Simulation summary

HSE06 predicts that Cu hopping between interstitial positions in rutile titanium dioxide (space group P4_2/mnm, No. 136) (q=+1) has a ΔEm ([0 0 1] direction) of 0.08 eV.
HSE06 gives PtSn4 (space group Ccce) (-0.5% uniaxial strain along [100]) a calculated electronic band gap of 0.00 eV. When unstrained PtSn4 (orthorhombic PtSn4 type, Ccce) is measured, the band gap is 0 eV (metallic, no gap).
r²SCAN+rVV10 gives a BeS (110)/In2Se3 (10-10) junction a work of separation per unit area of 0.24 J/m2, a minimum distance across the interface d_min of 2.30 Å and an interface dipole Δ of 0.17 eV.
AM05 predicts that In5BP6 (space group C2/m, No. 12) (at 20 GPa) has an average DOS within approximately ±0.4 eV of the Fermi level of 0.340 states/eV per atom.